formula, space group, case, lab value, method, remark, result
Co3FeO6, R3, -, -, DFT (PBE), -, maximum on-site magnetic moment 0.97 Bohr magnetons; saturation magnetic polarisation Js 0.13 T; energy change from FM to the most stable non-FM ordering 3 meV per magnetic atom
CsVB2O6, Cc, -, -, DFT (r2SCAN), -, magnetization M 0.00 μ_B/atom
ordered Cd₀.₅Zn₀.₅Se, "R3m, #160", fixed MgZnSe₂ cell, -, DFT (PBEsol), -, lowest optical phonon frequency at Γ (imaginary shown as negative) 36.15 cm^-1
Br₂Cl₁₁P, "C2, #5", -, -, r2SCAN+D3, -, V/N 31.0 Å³/atom
intermetallic TiNiAl, "P6₃/mmc, #194", -, -, DFT (r2SCAN), -, volumetric mass density 5.33 g/cc; decomposition energy (negative if stable) 78 meV atom⁻¹; crystal binding energy relative to isolated atoms 4.81 eV atom⁻¹; density of states at the Fermi level 0.50 per eV per atom
SrCuSi, P-6m2, -, -, DFT (r2SCAN), -, minimum plasma frequency over polarization directions 1.68 eV; solar absorptance of a flat surface 40 %; plasmonic figure of merit −ε′/ε″ at 555 nm 0.44; reflectance R at λ = 555 nm 68 %; reflectance difference between polarizations at 555 nm 40 points
zinc aluminum lead oxide ZnAl₂PbO₆, "P-6m2, #187", fixed ZnSc₂PbO₆ cell, -, DFT (r2SCAN), -, density of states within about 0.2 eV of the Fermi energy 0.133 states/eV per atom
As₂BGa, "P-4m2, #115", -, -, DFT (LDA), -, formation energy from the elements 0.02 eV atom⁻¹
cubic cesium tin bromide, -, -, -, hybrid DFT (HSE06), -, calculated Eg^dir 0.86 eV
rubidium lutetium sulfide RbLuS₂, "R-3m, #166", -, "volume = 26.25 Å³/atom (293 K, diffraction)", DFT (r2SCAN), -, V/N 26.3 Å³/atom
MgInCl3, P63/mmc, -, -, HSEsol, -, calculated Eg^dir 4.52 eV; volumetric mass density 3.29 g/cc; decomposition energy (negative if stable) 37 meV atom⁻¹
lead bromide, "R-3m, #166", -, -, r2SCAN+rVV10, -, maximum eigenvalue of the hole effective-mass tensor 1.468 m_0; splitting between the top two valence bands at the VBM 0.90 eV; average in-plane hole effective mass 1.32 m_0
ordered Cs₀.₅Rb₀.₅Au, "Fm-3m, #225", -, -, r2SCAN with spin-orbit coupling, -, electronic band gap Eg at the r²SCAN+SOC level 0.92 eV
ThCr2Si2-type Co₂PuSi₂, -, -, -, DFT (r2SCAN), -, V/N 14.7 Å³/atom
silicon disulfide, "P3₂21, #154", -, -, SCAN, doubtful, directionally averaged hole effective mass (harmonic mean) 4.331 m_0
O₇Si₂V₂, "C2/m, #12", -, -, DFT (r2SCAN), -, calculated electronic band gap 0.98 eV
rubidium sulfide RbS₂, "I4/mmm, #139", -, -, revPBE, -, density of states within about 0.2 eV of the Fermi energy 1.127 states/eV per atom; Fermi-surface average of vF 2.441 10⁵ m/s
LaBiOTe2, R-3m, -, -, r2SCAN+rVV10, -, volumetric mass density 7.17 g/cc; decomposition energy (negative if stable) 88 meV atom⁻¹; crystal binding energy relative to isolated atoms 4.64 eV atom⁻¹
calcium scandium ruthenium oxide Ca₂ScRuO₆, "P1, #1", -, -, DFT (r2SCAN), -, volumetric mass density 4.49 g/cc; decomposition energy (negative if stable) 73 meV atom⁻¹; crystal binding energy relative to isolated atoms 5.85 eV atom⁻¹
barite-type europium(II) sulfate, -, -, "density = 5.409 g/cm³ (BaSO4 type, X-ray diffraction)", DFT (r2SCAN), -, volumetric mass density 5.36 g/cc; decomposition energy (negative if stable) -74 meV atom⁻¹; crystal binding energy relative to isolated atoms 5.10 eV atom⁻¹
iridium silicide Ir₂Si, "Pnma, #62", compare: mixture, -, DFT (LDA), -, volume in the local-density approximation 13.14 Å³/atom; LDA formation energy -0.505 eV atom⁻¹
cesium zinc fluoride Cs₂ZnF₄, "Cmcm, #63", -, -, DFT (r2SCAN), -, formation energy from the elements -2.77 eV atom⁻¹
ordered Sb₂S₀.₅Se₀.₅Te₂, "Pm, #6", -, -, PBE+D3(BJ), -, calculated electronic band gap 0.33 eV
sodium copper selenide NaCuSe, "P6₃/mmc, #194", -, NaCuSe (P4/nmm): volume = 19.11 Å³/atom (diffraction), DFT (r2SCAN), -, V/N 19.8 Å³/atom
scandium tin chloride ScSn₃Cl₉, "R-3, #148", -, -, r2SCAN+rVV10, -, calculated Eg^dir 3.42 eV
GaSeI, R3m, -, GaSeI (phase not stated): density = 4.23 g/cm³, HSE06+D3, -, calculated Eg^dir 0.97 eV; volumetric mass density 5.30 g/cc
vanadium fluoride V₅F₁₂, "C2, #5", -, -, r2SCAN+U, -, decomposition energy (negative if stable) 25 meV atom⁻¹
silver magnesium gallium selenide AgMg₂GaSe₄, "Pmn2₁, #31", -, -, DFT (PBEsol), -, V/N 25.3 Å³/atom
Al₂Ga₂InN₆Y, "P1, #1", -, -, DFT (PBEsol), -, εs 11.9
calcium magnesium silicide, "P6₃/mmc, #194", -, -, DFT (r2SCAN), -, formation energy from the elements -0.41 eV atom⁻¹
intermetallic Pd₃CdTl₂, "P6/mmm, #191", -, -, hybrid DFT (HSE06), -, calculated electronic band gap 0.00 eV
Sn2SeS3, R-3m, temperature: 300, -, Boltzmann equation in r2SCAN+rVV10, -, average lattice thermal conductivity at room temperature from the Boltzmann transport equation with r2SCAN 7.93 W m-1 K-1; average phonon broadening relative to mode frequency at room temperature from the BTE with the r2SCAN functional 1.9 %; fractional contribution of intermode tunnelling to κph at room temperature from the phonon Boltzmann equation in r2SCAN 3 %